Computed values

crystal  symmetry  case  method  remark  result  experiment
lithium gallate  I-42d  temperature: 300  Boltzmann equation in PET-MAD, on a structure that the potential relaxed and DFT didn't  -  isotropic average of the lattice thermal conductivity κ_l at room temperature from MLP-based BTE calculations 21.29 W/(m·K); largest eigenvalue of the κ_l tensor at room temperature (MLIP + BTE) 26.56 W/(m·K); lowest principal lattice thermal conductivity (LTC) at room temperature from a phonon BTE calculation with a machine learning potential (MLP) 18.66 W/(m·K); κ_ph anisotropy ratio (max/min, 300 K, MLFF + BTE) 1.42; mean phonon thermal conductivity κ_ph at room temperature for isotopically pure material (Boltzmann transport, machine-learned force field) 21.81 W/(m·K); average phonon linewidth-to-frequency ratio at room temperature from the Boltzmann transport equation with a machine-learned interatomic potential 0.86 %  LiGaO2 (Pna21): thermal conductivity = 17 W/(m K) (single crystal, 295 K, 3-omega)
C12H9F3N2Si  P-1  -  HSE06  -  computed minimum direct band gap 2.52 eV; computed band gap with SOC 2.40 eV  -
rubidium tellurate  I4/mmm  -  PBEsol  -  mean atomic volume 16.1 A^3/atom  -
NaPuVF6  P-31c  -  r2SCAN+U  -  net magnetization 0.70 T  -
K4SnCl6  R-3c  -  r2SCAN+rVV10  -  DOS-weighted average of E − E_VBM over occupied Cl 3p states -2.55 eV  -
Nb5Se4  I4/m  (101) slab, thickness t = 12.9 Å  HSE06  -  computed band-gap energy 0.00 eV  bulk Nb5Se4 (I4/m): band gap = 0 eV (a metal, no gap)
Cd3BiCl3  Pm  -  PBEsol  doubtful: the cells may differ in a second way, such as a distortion that only some of them made, so their differences needn't come from the stated change  electron effective mass 0.29 mₑ  -
YMgPd4Ga2  P4/mmm  -  r2SCAN  -  electron occupation of the 4d subshell per yttrium atom 2.0; centroid of the occupied Y 4d PDOS (E_F = 0) -3.26 eV; electron occupation of the 4d subshell per palladium atom 9.4; centroid of the occupied Pd 4d PDOS (E_F = 0) -3.41 eV; electron occupation of the 4s subshell per gallium atom 1.2; centroid of the occupied Ga 4s PDOS (E_F = 0) -6.84 eV  -
BaSr2AsN  P4/mmm  electron carriers  HSE06 + SOC  -  maximum S²σ/τ at room temperature for abs(S) ≥ 100 μV/K 3.4 ×10¹⁰ W/(m K² s)  -
La2MgIr2  C2/c  -  r2SCAN  -  V_zz(La) 9.56 ×10²¹ V/m²; EFG asymmetry (La) 0.97; absolute value of the nuclear quadrupole coupling constant of lanthanum 47.6 MHz; maximum lanthanum nuclear quadrupole resonance (NQR) frequency 9.17 MHz; V_zz(Mg) -2.74 ×10²¹ V/m²; EFG asymmetry (Mg) 0.33  -
NiClF3  P1  -  r2SCAN+U+rVV10  -  electron effective mass 17.00 mₑ  -
1L-SnSe contacted by Ta2Se  -  -  r2SCAN+rVV10 with HSE06 band edges  this method failed a lab check: a barrier's change between two contacts, against spectra  E_c − E_F at the interface 0.622 eV; E_F − E_v at the interface 0.923 eV  -
hexagonal Pd2Si(0001)/rhombohedral Sb2Te3(0001) stack  -  -  r2SCAN+rVV10  -  shortest distance across the interface 2.69 Å; interface dipole (ID) 0.29 eV  -
Hg2SiO4  Fddd  -  r2SCAN+rVV10  -  computed band-gap energy 1.83 eV  -
RuPS  P21/c  -  HISS+SOC  -  computed smallest valence-to-conduction band gap at the same k-point 2.171 eV  -
Na2KPS4  I-42m  -  r2SCAN  -  electron effective mass 0.71 mₑ  -
MgNi3Si2  Imm2  -  r2SCAN  -  ρ_ph(300 K) along the best-conducting direction (r2SCAN) 22.17 μΩ cm; resistivity ratio of the least conductive to the most conductive direction at the r2SCAN level 1.43; r2SCAN electron-phonon resistivity at 77 K in the Ziman approximation 3.74 μΩ cm; r2SCAN relative temperature coefficient of the electron-phonon resistivity, d(ln ρ)/dT, at room temperature 0.382 % per K; r2SCAN Drude scattering time τ at room temperature 19.4 fs; unscreened plasma frequency ω_p from the r²SCAN functional 3.09 eV  -
ZrSe  Pnma  -  r2SCAN  -  √⟨u²⟩ per Cartesian component for Zr at 298 K 0.068 Å; √⟨u²⟩ per Cartesian component for Se at 298 K 0.070 Å  -
amorphous Si0.58Y0.28B0.14O0.751N0.693  -  -  r2SCAN+rVV10  a learned potential made the glass  longitudinal sound velocity v_l 6.79 km s⁻¹; transverse acoustic velocity 3.78 km s⁻¹  -
CsCrO3Cl  P21/c  -  r2SCAN+rVV10  -  mean atomic volume 21.6 A^3/atom  -
kosnarite (potassium zirconium phosphate)  -  -  r2SCAN  -  electron mass m* in the basal (ab) plane 11 mₑ; m_e*[001] 5.4 mₑ  -
amorphous 80TeO2–5Li2O–15Nb2O5 (mol%)  -  -  r2SCAN+rVV10  a learned potential made the glass  specific heat capacity in the harmonic approximation at 100 K 0.191 J g⁻¹ K⁻¹; specific heat capacity in the harmonic approximation at 150 K 0.271 J g⁻¹ K⁻¹; specific heat capacity in the harmonic approximation at 200 K 0.331 J g⁻¹ K⁻¹; specific heat capacity in the harmonic approximation at 250 K 0.375 J g⁻¹ K⁻¹; specific heat capacity in the harmonic approximation at room temperature 0.408 J g⁻¹ K⁻¹; specific heat capacity in the harmonic approximation at 400 K 0.451 J g⁻¹ K⁻¹  -
L21 Ru2MnGa  -  (110) slab, Ru2MnGa termination above Ru2MnGa  r2SCAN  -  surface formation energy 2.44 J/m^2  -
cobalt digermanide  Fm-3m  -  BLYP  doubtful: it includes the strain energy of another functional's geometry  relative total energy (I4/mcm phase taken as zero) -92.35 meV/atom  -
VCr2Ga  Ama2  -  r2SCAN  -  mean atomic volume 14.1 A^3/atom  -
Ti3Au2B4  P-3m1  -  r2SCAN  -  ΔE_f -0.83 eV per atom  -
HgCdTeSe  R3m  at 300 K  r2SCAN+rVV10  -  cubic anharmonic force as a percentage of the harmonic force at classical thermal displacements 26; percent of heat-carrying phonon scattering due to four-phonon processes 44; percent of lattice heat conduction due to interband phonon tunneling 8  -
Ag4CoAl5  P4/mmm  -  MACE-MPA-0 (machine-learned potential)  -  ΔE_f -0.14 eV per atom  -
InGaNAs  Pmm2  -  PBEsol  -  mean atomic volume 18.5 A^3/atom  -
Ni2Pd3Pt2  C2/m  -  r2SCAN  -  ρλ along the worst axis 13.3 ×10⁻¹⁶ Ω m²; charge-current spin polarization P_j 32 %  -
BaMg3(CO3)4  R32  O_{i}  HSE06  further charges may be stable  trap level E_t − E_v (0/-) 2.71 eV; trap depth E_c − E_t (0/-) 4.10 eV; trap level E_t − E_v (-/2-) 2.99 eV; trap depth E_c − E_t (-/2-) 3.83 eV  -
FeMgIn3  Pm-3m  -  PET-OMat-S (machine-learned potential)  not the ground state  mean atomic volume 25.1 A^3/atom  -